Formula; Space group; Case; Functional; Remark; Result; measured
La4BiAs3; I4/mmm, no. 139; (100)-oriented surface; r2SCAN+rVV10; -; vacuum work function 3.9 eV; -
NiPtAs2; P-3m1; -; r²SCAN; -; formation energy per atom -0.3 eV atom⁻¹; -
In3Te; Pnma, no. 62; (001)-oriented surface, 16.1-Å-thick slab; LDA; doubtful; DOS within ~0.2 eV of E_F 0.361 states/eV per atom; -
Li2InAlSe2S2; C2, no. 5; -; MACE-MPA-0 (machine-learned potential); -; wavenumber of the lowest-lying optical phonon at the Brillouin zone centre (negative if imaginary) 77.99 cm-1; -
MnPd5; Amm2, no. 38; -; PBEsol+DMFT; -; "maximum long-time d-shell magnetic moment in the paramagnetic phase 4.133 μB; largest instantaneous d-electron local moment 4.207 μB"; -
Mg3Zr2TiN6; C2/m, no. 12; -; r²SCAN; -; calculated minimum direct energy gap 1.714 eV; -
RhTeBr; P3m1, no. 156; free-standing 2D crystal, 4 layers thick; PET-OMat-S+D3(BJ) (machine-learned potential); -; cleavage energy E_cl 0.4 J m-2; -
perovskite YGaO3; Pnma; N on O's site, site 8d at 0.2 0.55 0.7; r2SCAN with HSE06 band edges; -; "(+3/+2) charge transition level above the VBM 1.41 eV; (+3/+2) charge transition level below the CBM 4.40 eV; (0/−1) charge transition level above the VBM 2.38 eV; (0/−1) charge transition level below the CBM 3.43 eV"; -
Hf3Lu on amorphous HfO2; -; -; r2SCAN with HSE06 band edges; "a learned potential made the glass; doubtful"; hole barrier height 4.47 eV; -
Tl4PbBi3; Im-3m, no. 229; -; r2SCAN, intrinsic part, bands filled at 300 K; -; "spin Hall conductivity (r2SCAN) 1268 ħ/e S/cm; unconventional spin Hall conductivity (r²SCAN, spin polarisation along the spin flow) 0 ħ/e S/cm"; -
SrTiF5; C2/c; at 6 GPa; GGA-PBEsol; -; calculated bandgap energy 0.2 eV; -
BaSiP2O8; C2/m, no. 12; -; r²SCAN; -; static relative permittivity 8; -
VNi6Sn; P4/mmm, no. 123; -; r²SCAN; -; "V 3d electron count per atom (filled states) 3.9; barycentre of the filled part of the V 3d band referenced to the Fermi energy -3.00 eV; Ni 3d electron count per atom (filled states) 8.9; barycentre of the filled part of the Ni 3d band referenced to the Fermi energy -2.32 eV; Sn 5s electron count per atom (filled states) 1.4; barycentre of the filled part of the Sn 5s band referenced to the Fermi energy -8.92 eV"; -
LaNiSn; Pnma, no. 62; -; GGA-PBEsol; -; formation energy per atom -0.7 eV atom⁻¹; -
TiCo4Be3; P4/mmm, no. 123; -; r²SCAN; -; B_0 209 GPa; -
C6H2F4; P21/c, no. 14; -; rVV10; doubtful; c lattice constant 6.138 angstrom; a = 4.472, b = 10.285, c = 6.342 Å (single crystal, 135 K, single-crystal diffraction, on the paper's own axes)
BaInSn4; Immm; -; r²SCAN; -; B_0 37 GPa; -
CrZr3Te8; R-3m, no. 166; -; r2SCAN+rVV10; -; magnitude of the Cr spin magnetic moment with spin-orbit coupling 3.11 μB; -
BaPd(PO4)2; C2/m, no. 12; F on the O site (FO), 4i site at (0.32, 0, 0.88); r2SCAN with HSE06 band edges; further charges may be stable; "unpaired electron count at charge +1 0.00; unpaired electron count at charge 0 1"; -
Cr2NbV3(PO4)6; P1, no. 1; -; r2SCAN+U; -; "ratio of bulk to shear moduli (K/G) 2.48; longitudinal speed of sound 7.83 km/s; shear wave velocity 4.01 km/s; average sound velocity 4.49 km/s; T_D 576 K; theoretical minimum κ_L 1.6 W/m·K"; -
Al2BP2As; P3m1, no. 156; -; rMS-RPBEl; -; m_e* 0.35 m_0; -
Cs3Pt2O4; Cmcm; -; r²SCAN; -; "electron effective mass m_n* (density of states) 15 m_0; effective density of states in the conduction band at 300 K 1.5e+21 per cm³; ΔE to next CB (same spin) 0.00 eV; hole effective mass m_p* 6.6 m_0; m_dh* 6.4 m_0; N_V (300 K) 4e+20 per cm³"; -
alpha-SbO2; -; T/K = 600; r²SCAN; -; "50% quantile of the κ_L-weighted phonon frequency distribution 56 cm-1; 90% quantile of the κ_L-weighted phonon frequency distribution 228 cm-1"; -
CaAl2Si2O8; P21, no. 4; conduction-band electrons; r2SCAN + spin-orbit coupling; -; "maximum PF/τ at 300 K 3.0 ×10¹⁰ W/(m K² s); maximum PF/τ at 600 K 8.2 ×10¹⁰ W/(m K² s); maximum PF/τ at 900 K 15 ×10¹⁰ W/(m K² s)"; -